## Cd2As3I (C2/c), +1% biaxial strain in the (010) plane
HSE06@PBE results
theoretical smallest direct gap: 1.729 eV

## rhombohedral ordered MgSe0.5Te0.5 (R-3m)
DFT-LDA results
theoretical smallest direct gap: 1.165 eV

## NbSeSH (R3m), -1.5% uniaxial strain along [11-20]
DD-r2SCANH results
theoretical smallest direct gap: 2.919 eV

## hexagonal RbCuTe (P-6m2)
SCAN results
theoretical smallest direct gap: 0.792 eV

## orthorhombic SrCaHf2O6 (Imm2)
HSE06 hybrid DFT results
theoretical smallest direct gap: 5.760 eV

## SrBi2O4 (R-3m), +4.5% uniaxial strain along [11-20], other dimensions held
CAM-B3LYP results
theoretical smallest direct gap: 6.304 eV

## Cd3HgSe4 (R3m)
GAM results
theoretical smallest direct gap: 0.213 eV

## orthorhombic B3PAsSb (Imm2), pressurized to 9 GPa
OFR2 results
theoretical smallest direct gap: 0.518 eV

## monoclinic ordered Al1.5Ga0.5O3 (Pc), [010] axis strained uniaxially by +2%
HISS results
theoretical smallest direct gap: 7.495 eV
measured: Al1.5Ga0.5O3 (alloy, R-3c): band gap = 7.88 eV (film, XPS energy-loss onset)

## cubic K2TeBr6, [001] axis strained uniaxially by -1%
DD-PBE0 results
theoretical smallest direct gap: 3.686 eV

## rhombohedral CdInSbS (R3m), (11-20) slab, thickness t = 8.8 Å
HSE06 hybrid DFT results
theoretical smallest direct gap: 1.828 eV

## monoclinic C10H4Cl2N4S4 (P21/c)
HSE06+D3 results
theoretical smallest direct gap: 2.288 eV